DFT results

Calculations on La5Re2Si2Sb2O3Br (space group P4/nmm, No. 129) with r2SCAN+rVV10 (remark: the magnetic order is undecided) yield a largest atomic moment of 0.14 μB, a magnetisation of 0.00 T, a size of the spin polarisation at Fermi level of 0.00 % and a lead of parallel spins over the best other order of 0.0 meV per magnetic atom.
Calculations on ScFe2Al4 (space group I4/mmm, No. 139) with revTPSS (remark: the magnetic order is undecided) yield a largest atomic moment of 1.68 μB, a magnetisation of 0.38 T, a size of the spin polarisation at Fermi level of 23 % and a lead of parallel spins over the best other order of 2 meV per magnetic atom.
Calculations on MnCo3Ge (space group R3m, No. 160) with DFT-r2SCAN yield a largest atomic moment of 3.34 μB, a magnetisation of 1.63 T, a size of the spin polarisation at Fermi level of 1 % and a lead of parallel spins over the best other order of 121 meV per magnetic atom.
Calculations on Co3SiC (space group Cmcm, No. 63) with DFT-PBEsol (remark: the magnetic order is undecided) yield a largest atomic moment of 0.18 μB, a magnetisation of 0.04 T, a size of the spin polarisation at Fermi level of 3 % and a lead of parallel spins over the best other order of 1 meV per magnetic atom.
Calculations on V3SiO6 (space group I4_1/amd, No. 141) with r2SCAN+U yield a largest atomic moment of 1.69 μB, a magnetisation of 0.00 T and a lead of parallel spins over the best other order of -138 meV per magnetic atom.
With DFT-r2SCAN, we obtain for CaTiTa3V2Co2Ru4Sb7 (space group R3m) a largest atomic moment of 1.10 μB, a magnetisation of 0.00 T and a lead of parallel spins over the best other order of -22 meV per magnetic atom.
With DFT-r2SCAN, we obtain for AlTi2O5 (space group Cmcm, No. 63) (remark: the magnetic order is undecided) a largest atomic moment of 0.33 μB, a magnetisation of 0.13 T and a lead of parallel spins over the best other order of 5 meV per magnetic atom.
With r2SCAN+U, we obtain for perovskite ScCrO3 a largest atomic moment of 2.36 μB, a magnetisation of 0.00 T and a lead of parallel spins over the best other order of -14 meV per magnetic atom. Experimentally, it has an ordered moment of 2.7 μB (for Cr, 1.5 K, neutron powder diffraction).
With r2SCAN+rVV10, we obtain for Ni3GeS5 (space group R-3m, No. 166) a largest atomic moment of 1.37 μB.
With r2SCAN+U, we obtain for LiNi2Fe3O4(BO3)2 (space group Pbam, No. 55) a largest atomic moment of 3.94 μB, a magnetisation of 0.00 T and a lead of parallel spins over the best other order of -38 meV per magnetic atom.
With DFT-r2SCAN, we obtain for Zr3Ti2Si3 (space group P6_3/mcm, No. 193) a largest atomic moment of 0.27 μB, a magnetisation of 0.00 T, a size of the spin polarisation at Fermi level of 0.00 % and a lead of parallel spins over the best other order of -5 meV per magnetic atom.
Calculations on Co2PdZn2 (space group P4/mmm, No. 123) with DFT-r2SCAN (remark: the magnetic order is undecided) yield a largest atomic moment of 1.94 μB, a magnetisation of 0.00 T, a size of the spin polarisation at Fermi level of 0.00 % and a lead of parallel spins over the best other order of -1 meV per magnetic atom.
With DFT-r2SCAN, we obtain for Hf3Ti4Fe16In (space group P-43m) a largest atomic moment of 2.55 μB, a magnetisation of 1.01 T and a size of the spin polarisation at Fermi level of 2 %.
With DFT-r2SCAN, we obtain for B2 FeCo (space group Pm-3m) a largest atomic moment of 3.09 μB, a magnetisation of 2.46 T, a size of the spin polarisation at Fermi level of 17.6 % and a lead of parallel spins over the best other order of 339 meV per magnetic atom. As measured, FeCo (Pm-3m) has an ordered moment of 3 μB (CuZn type, for Fe, ordered state) and a saturation magnetisation of 2.433 T (wairauite).
Calculations on CaMg12V5O18 (space group Cm, No. 8) with r2SCAN+U yield a largest atomic moment of 2.20 μB, a magnetisation of 0.00 T and a lead of parallel spins over the best other order of -166 meV per magnetic atom.
Calculations on orthorhombic Ba2YCu3O7 with r2SCAN+rVV10 yield a largest atomic moment of 0.40 μB, a magnetisation of 0.00 T, a size of the spin polarisation at Fermi level of 0.00 % and a lead of parallel spins over the best other order of -25 meV per magnetic atom.